Ba2NiSbO6 in Fm-3m by hybrid DFT (HSE06) => bulk modulus B 155 GPa
iron oxyfluoride in P21 by r²SCAN+U => E_form -2.10 eV atom⁻¹
γ-H4NBr in P4/nmm by SevenNet-l3i5+D3(BJ) (machine-learned potential) => cell volume per atom 11.0 A^3/atom [measured: volume = 11.70 Å³/atom (diffraction)]
As(0001)/YI3(0001) junction by r²SCAN+rVV10 => shortest interatomic distance across the interface 3.79 Å, interface dipole (ID) 0.14 eV
Ni5Rh4Cu in C2/m by DFT (r2SCAN) => cell volume per atom 12.2 A^3/atom
LuCu4Al8 in I4/mmm by DFT (r2SCAN) => shear modulus 72.5 GPa, Young's modulus 180 GPa, Poisson's ratio 0.24, mass per unit volume 5.58 g/cm^3, hydrostatic bulk modulus 116 GPa, universal anisotropy index (5G_V/G_R + K_V/K_R − 6) 0.05
SrCoSbO5 in C2/c by r²SCAN+U shifted to the HSE06 gap => static index of refraction (electronic only) 1.95, electronic part of the relative permittivity (ε_el) 3.81, RI at 589 nm 2.02, long-wavelength birefringence 0.108, birefringence Δn at 589 nm 0.127, Abbe's number 17
NbOsSb in F-43m by DFT (r2SCAN) => elastic constant C11 300 GPa, elastic constant C12 143 GPa, elastic constant C44 80.3 GPa
Ca6RhGa2 in P-62m by DFT (r2SCAN) => average Bader volume of Ca 17.2 Å^3, average Bader volume of Rh 48.6 Å^3, average Bader volume of Ga 50.6 Å^3
NaYW2O8 in I-4 by DFT (r2SCAN) => energy above hull (E_hull) 0.0 meV/atom, cohesion energy 6.40 eV atom⁻¹, mass per unit volume 6.66 g/cm^3, spin-orbit-corrected formation energy per atom -2.735 eV atom⁻¹
Ru2TiAl in P4/mmm by DFT (r2SCAN) => density of electronic states at ε_F 0.62 per eV per atom
Ruddlesden-Popper Ba2SnO4 in I4/mmm by r²SCAN+rVV10 => mass per unit volume 6.66 g/cm^3, energy relative to competing phases -29 meV/atom, cohesion energy 5.43 eV atom⁻¹ [measured: Ba2SnO4 (I4/mmm): density = 6.4 g/cm³ (nanostructure, experimental, nanocrystalline powder, hydrostatic in toluene)]
CsI in Fm-3m, electrons by r²SCAN + spin-orbit coupling => maximum PF/τ at 300 K 8.9 ×10¹⁰ W/(m K² s), maximum PF/τ at 600 K 32 ×10¹⁰ W/(m K² s), maximum PF/τ at 900 K 62 ×10¹⁰ W/(m K² s)
Sr2Co2O5 in P1 by r²SCAN+U => electron effective mass along a direction 18° from [110] 0.96 m0, electron effective mass along a direction 17° from [1−10] 1.1 m0, electron effective mass at 2° from the normal to the ab plane 18 m0
TiTaCSi in Pmm2 by DFT (LDA) (remark: doubtful: it includes the strain energy of another functional's geometry) => E_form -0.30 eV atom⁻¹
ZnFeGe2O6 in C2/c by r²SCAN+U => shear modulus 50.7 GPa, Young's modulus 132 GPa, Poisson's ratio 0.30, mass per unit volume 5.32 g/cm^3, hydrostatic bulk modulus 97.6 GPa, universal anisotropy index (5G_V/G_R + K_V/K_R − 6) 1.2
GaAl3As2Sb2 in P-4m2 by SCAN+rVV10 => conduction-band effective mass 0.11 m0
SrAg2Pd in Cmcm by DFT (r2SCAN) => electronic DOS in a window of about ±0.4 eV centered on the Fermi energy 0.326 states/eV per atom
LaPd4Zn2Al in R-3m by DFT (r2SCAN) => V_zz(La) -15.5 ×10²¹ V/m², La-site field-gradient asymmetry parameter 0.00, size of the La NMR quadrupolar coupling C_Q 77.4 MHz, frequency of the uppermost La NQR line 16.6 MHz, V_zz(Zn) 3.56 ×10²¹ V/m², Zn-site field-gradient asymmetry parameter 0.00
Al2(CN2)3 in R-3c, Al antisite on the N site (Al_N) by r²SCAN with HSE06 band edges (remark: further charges may be stable) => N_unpaired (q = +4) 0.00, N_unpaired (q = +3) 1, N_unpaired (q = +2) 0.00, N_unpaired (q = +1) 1, N_unpaired (q = 0) 0.00
Ni2RhSe2 in P-1 by DFT (r2SCAN) => Ni 3d partial density of states at the Fermi level per eV per Ni atom 0.61, Rh 4d partial density of states at the Fermi level per eV per Rh atom 0.54, Se 4p partial density of states at the Fermi level per eV per Se atom 0.27
ScIr2PdB in P4/mmm by DFT (r2SCAN) => average Sc Bader charge 1.74 e, average Ir Bader charge -0.75 e, average Pd Bader charge -0.33 e, average B Bader charge 0.08 e
MgMnIn4Se8 in R3m, temp. 300 K by r²SCAN+rVV10 => lattice thermal conductivity along the a axis within a single 100 nm grain 1.5 W m⁻¹ K⁻¹, intragranular κ_lat along the b axis (grain size 100 nm) 1.5 W m⁻¹ K⁻¹, lattice thermal conductivity κ_L of an individual 100 nm crystallite along the c axis 1.5 W m⁻¹ K⁻¹
K4La3US8 in R-3m by r²SCAN+rVV10 => conduction-band effective mass 0.71 m0
YCo2RuGa4 in R-3m, 99Ru Mössbauer spectrum by DFT (r2SCAN) => δ(Ru) relative to metallic Ru -0.51 mm/s, Ru quadrupole coupling constant -0.25 mm/s, V_zz(Ru) -3.27 ×10²¹ V/m², Ru-site field-gradient asymmetry parameter 0.18
La2Sn5 in Cmmm by DFT (r2SCAN) => elastic constant C44 36.8 GPa, elastic constant C55 47.1 GPa, elastic constant C66 38.1 GPa
MoPb on amorphous SiO2 by r²SCAN with HSE06 band edges (remark: a learned potential made the glass; doubtful) => p-SBH 5.19 eV
K2NaGaP2 in Ibam, (010) surface, ending in K over P, from the bulk band edges by r²SCAN+rVV10 => E_vac − E_CBM 0.43 eV
P6/mmm BaAg5(11-21) on I4/mmm NbGa3(112) by r²SCAN+rVV10 => work of separation 1.93 J m⁻², shortest interatomic distance across the interface 2.69 Å, work function difference (BaAg5 minus NbGa3) -1.04 eV
CaAlSiH in P3m1 by HSE06 + spin-orbit coupling => Seebeck coefficient S (undoped, DOS scattering, 600 K) 394 μV K⁻¹, Seebeck coefficient S (undoped, DOS scattering, 900 K) 204 μV K⁻¹
C4H4CuN2O4Re in P21/c by r²SCAN+rVV10 => hole effective mass at 15° from the normal to the bc plane 2.7 m0, effective hole mass along a direction tilted 15° from the c axis 12 m0, hole effective mass along the b axis 49 m0
FeCo4Al5 in P4/mmm, (110) surface, 6.0 Å film by DFT (PBEsol) => specific surface energy 2.45 J m⁻²